compound & symmetry & case & method & remark & result & measured \\
\hline
AgLi$_{3}$Cl$_{4}$ & Pm-3m, #221 & - & DFT (PBEsol) & doubtful & Grüneisen constant γ at 300 K 2.245; constant-pressure heat capacity (Cp) at 300 K 204.88 J/(mol K) & - \\
ordered Cd$_{0.5}$Hg$_{0.5}$Te & P-4m2, #115 & - & DFT (PBEsol) & - & Grüneisen constant γ at 300 K 0.582; constant-pressure heat capacity (Cp) at 300 K 49.00 J/(mol K); entropy at 298.15 K 100.60 J/(mol K) & - \\
sphalerite (ZnS) & - & under 7.5 GPa pressure & DFT (PBEsol) & - & Grüneisen constant γ at 300 K 0.431; constant-pressure heat capacity (Cp) at 300 K 43.92 J/(mol K); entropy at 298.15 K 56.56 J/(mol K) & ZnS (F-43m) at ambient pressure: standard entropy 57.7 J/(mol K) (298 K, more stable of two crystalline forms); ZnS (sphalerite, F-43m) at ambient pressure: heat capacity 10.8 cal/(mol K) (298 K); ZnS (zincblende, F-43m) at ambient pressure: Grüneisen parameter -0.14 (low-temperature limit, from thermal expansion) \\
β-HgS & - & - & DFT (PBEsol) & - & Grüneisen constant γ at 300 K 0.264; constant-pressure heat capacity (Cp) at 300 K 47.02 J/(mol K); entropy at 298.15 K 88.20 J/(mol K) & heat capacity 48.8 J/(mol K) (sphalerite, 300 K), standard entropy 19.9 cal/(mol K) (metacinnabar) \\
Si & - & under 8 GPa pressure & DFT (PBE) & - & Grüneisen constant γ at 300 K 0.124; constant-pressure heat capacity (Cp) at 300 K 19.39 J/(mol K); entropy at 298.15 K 19.03 J/(mol K) & Si (Fd-3m) at ambient pressure: Grüneisen parameter 0.45 (298 K), heat capacity 19.5 J/(mol K) (298 K); Si (diamond, Fd-3m) at ambient pressure: standard entropy 18.8 J/(mol K) (298 K) \\
SnSi & F-43m & - & DFT (PBEsol) & - & Grüneisen constant γ at 300 K 0.593; constant-pressure heat capacity (Cp) at 300 K 44.92 J/(mol K); entropy at 298.15 K 62.70 J/(mol K) & - \\
body-centered cubic Ba & - & - & DFT (PBEsol) & doubtful & Grüneisen constant γ at 300 K 0.699; constant-pressure heat capacity (Cp) at 300 K 26.01 J/(mol K); entropy at 298.15 K 62.58 J/(mol K) & Grüneisen parameter 0.9 (bcc), heat capacity 28.1 J/(mol K) (298.15 K, evaluated compilation), standard entropy 62.5 J/(mol K) (298.15 K) \\
zinc-blende ZnO & - & under 3 GPa pressure & DFT (PBEsol) & - & Grüneisen constant γ at 300 K 0.336; constant-pressure heat capacity (Cp) at 300 K 39.72 J/(mol K); entropy at 298.15 K 44.96 J/(mol K) & ZnO (P63mc) at ambient pressure: standard entropy 10.4 cal/(mol K) (298 K, heat capacity integration); ZnO (wurtzite, P63mc) at ambient pressure: Grüneisen parameter 0.801 (298 K, thermodynamic, from expansion, bulk modulus and heat capacity); ZnO (zincite, P63mc) at ambient pressure: heat capacity 40.25 J/(mol K) (298 K) \\
ordered Cd$_{0.5}$Hg$_{0.5}$S & P-4m2, #115 & - & DFT (PBEsol) & - & Grüneisen constant γ at 300 K 0.368; constant-pressure heat capacity (Cp) at 300 K 46.64 J/(mol K); entropy at 298.15 K 79.86 J/(mol K) & - \\